- hexagonal NpB₂ (P6/mmm, hexagonal): DFT-PBE volume 10.9 Å³/atom; vs experiment: volume = 11.49 Å³/atom (diffraction)
- 2H-SnS2 (P-3m1), -1% biaxial strain in the (0001) plane: DFT (LDA) volume 21.5 Å³/atom
- cubic ordered GaP₀.₂₅As₀.₇₅ (P4̄3m, cubic): PET-OMAD-S (machine-learned potential) volume 22.0 Å³/atom
- ThRh2Ge2 (P4/nmm): DFT (r2SCAN) volume 18.2 Å³/atom
- monoclinic Ti₂ThN₄ (Pm, monoclinic): DFT (r2SCAN) volume 13.1 Å³/atom
- tetragonal InBa₂O₃Cl (P4/nmm, tetragonal): DFT (r2SCAN) volume 19.3 Å³/atom
- ZrWN (P3m1): DFT (r2SCAN) volume 13.9 Å³/atom
- LiGaW2O8 (P2/c): DFT (r2SCAN) volume 10.7 Å³/atom
- AuCrS2 (R-3m): r2SCAN+rVV10 volume 18.9 Å³/atom; vs experiment: AuCrS2 (R3m): volume = 18.78 Å³/atom (diffraction)
- Ag5SbS4 (Cmc21): DFT-PBE volume 22.3 Å³/atom; vs experiment: volume = 21.06 Å³/atom (diffraction)
- Mo2RuCu (P4mm): DFT (r2SCAN) volume 14.2 Å³/atom
- cubic PaBiBa₂O₆ (Fm3̄m, cubic): DFT (r2SCAN) volume 17.9 Å³/atom
- cubic Al₃BN₄ (P4̄3m, cubic): DFT-PBE volume 9.4 Å³/atom
- hexagonal Sc₂O₂S (P6₃/mmc, hexagonal): DFT (r2SCAN) volume 13.5 Å³/atom; vs experiment: volume = 13.43 Å³/atom (diffraction)
- Sr2GaNbO6 (C2/m): r2SCAN+rVV10 volume 12.2 Å³/atom
- TiCrN2 (P3m1), -1.5% uniaxial strain along [0001]: PET-OMat-S (machine-learned potential) volume 11.4 Å³/atom